| Compound | Symmetry | System | experiment | Theory | Remark | Result |
|---|---|---|---|---|---|---|
| orthorhombic strontium aluminum nitride Sr₃Al₂N₄ | Pnna | - | - | an estimate of Ce³⁺'s light (PBEsol ΔSCF and a learned potential's force constants) | - | estimated Ce³⁺ Stokes shift 0.20 eV; estimated FWHM of each of the two Ce³⁺ emission bands at 300 K 183 meV |
| tetragonal BaHI (barium hydride iodide) | P4/nmm | - | - | r2SCAN+rVV10 | - | average on-site force constant of Ba 69 N/m; average on-site force constant of H 34 N/m; average on-site force constant of I 42 N/m |
| SrClI | P4/nmm | - | - | HSE06 | - | calculated direct band gap 4.968 eV |
| rhombohedral Sn₂O₃ (tin sesquioxide) | R-3 | mobile electrons | - | HSE06+SOC | - | Seebeck coefficient at 900 K and a carrier concentration of 1e+18 cm⁻³ -791 uV/K; Seebeck coefficient at 900 K and a carrier concentration of 1e+19 cm⁻³ -592 uV/K; Seebeck coefficient at 900 K and a carrier concentration of 1e+20 cm⁻³ -394 uV/K; Seebeck coefficient at 900 K and a carrier concentration of 1e+21 cm⁻³ -195 uV/K |
| tetragonal cesium barium manganese fluoride CsBa₂Mn₂F₁₁ | I4/mmm | - | - | r2SCAN+U | - | largest magnetic moment from the spin density integrated over an atomic sphere 3.29 μ_B |
| trigonal strontium aluminum tin oxide Sr₃Al₂SnO₉ | P-3m1 | - | - | r²SCAN | - | average volume per atom 12 A^3/atom |
| orthorhombic Cu₃VSe₂S₂ | Cmm2 | hole-type charge carriers | - | HSE06+SOC | - | peak τ-scaled power factor σS²/τ at 300 K 15 ×10¹⁰ W/(m K² s); peak τ-scaled power factor σS²/τ at 600 K 40 ×10¹⁰ W/(m K² s); peak τ-scaled power factor σS²/τ at 900 K 60 ×10¹⁰ W/(m K² s) |
| rhombohedral NiSiO₃ (nickel metasilicate) | R-3 | - | - | HSE06 | - | ΔEf -2.3 eV/atom |
| HoTe2O5Cl | P-1 | - | - | r2SCAN+rVV10 | - | in-plane electron effective mass 0.68 m0; conduction-band density-of-states effective mass 1.0 m0; effective density of states in the conduction band at 300 K 2.5e+19 per cm³; energy separation between the two lowest conduction bands 0.08 eV; hole effective mass 1.1 m0; in-plane hole effective mass 0.73 m0 |
| tetragonal Ti₂NbCN₂ | I4/mmm | - | - | r²SCAN | - | lattice parameter a 3.066 angstrom; lattice constant c 12.95 angstrom |
| BaAg2SnSe3S | P1 | - | - | r²SCAN | signs depend on the cell's orientation | d11 (SHG) 19.6 pm/V; d23 (SHG) -17.3 pm/V; d22 (SHG) 10.7 pm/V; d12 (SHG) -6.90 pm/V; d33 (SHG) -6.32 pm/V; d32 (SHG) 5.54 pm/V |
| trigonal SrAlGeH | P3m1 | - | - | r²SCAN | - | rms displacement of Sr along c at 298 K 0.103 angstrom; r.m.s. amplitude of thermal vibration of Sr transverse to the c-axis at T = 298 K 0.094 angstrom; rms displacement of Al along c at 298 K 0.093 angstrom; r.m.s. amplitude of thermal vibration of Al transverse to the c-axis at T = 298 K 0.085 angstrom; rms displacement of Ge along c at 298 K 0.112 angstrom; r.m.s. amplitude of thermal vibration of Ge transverse to the c-axis at T = 298 K 0.079 angstrom |
| monoclinic molybdenum dioxide | - | - | - | rVV10 | - | calculated energy gap 0.0 eV |
| rhombohedral AgInTe₂ (silver indium telluride) | R3m | - | AgInTe2 (chalcopyrite, I-42d): density 6.12 g/cm³ (X-ray) | r²SCAN | - | density ρ 5.793 g/cc; avg. NN distance rNN 2.774 angstrom; lattice parameter a 4.617 angstrom; lattice constant c 22.26 angstrom; min. NN distance for Ag 2.724 angstrom |
| tetragonal ZrGeO₄ (zirconium germanate) | I4₁/a | - | - | RPBE | - | elastic stiffness coefficient c33 237 GPa; elastic stiffness coefficient c44 55.2 GPa; elastic stiffness coefficient c66 89.0 GPa |
| La2Ni4SbAs3 | P-4m2 | - | - | r²SCAN | - | centre of gravity of the occupied Sb 5s states with respect to the Fermi energy -10.03 eV; n(Sb 5p) per atom summed over filled states 3.3; centre of gravity of the occupied Sb 5p states with respect to the Fermi energy -4.10 eV; n(As 4s) per atom summed over filled states 1.6; centre of gravity of the occupied As 4s states with respect to the Fermi energy -11.64 eV; n(As 4p) per atom summed over filled states 3.7 |